Simulation summary

With HSE06, we obtain for GePb3 (#122) a cell volume per atom of 36.5 Å3/atom.

Calculations on intermetallic La6Pt13In4 (#229) with r²SCAN yield a cell volume per atom of 21.3 Å3/atom.

Experimentally, unstrained Cu (Fm-3m) has a volume of 11.81 Å³/atom (diffraction). With PBEsol, we obtain for Cu (+1% uniaxial strain along [001]) a cell volume per atom of 11.3 Å3/atom.

With r²SCAN, we obtain for intermetallic Fe13Pt3 (#38) a cell volume per atom of 12.7 Å3/atom.

Calculations on orthorhombic Al2W3O12 with MS2 yield a cell volume per atom of 15.4 Å3/atom.

As measured, unstrained CoGa (Pm-3m) has a volume of 11.98 Å³/atom (diffraction). With SG4, we obtain for B2 CoGa (#221) (+2% uniaxial strain along [001]) a cell volume per atom of 11.5 Å3/atom.

Calculations on BeHfN2 (P3m1) with r²SCAN yield a cell volume per atom of 10.4 Å3/atom.

Calculations on Cu2C2N2SeS (#6) (1 + 1 superlattice) with PET-OMAD-S (machine-learned potential) yield a cell volume per atom of 17.8 Å3/atom.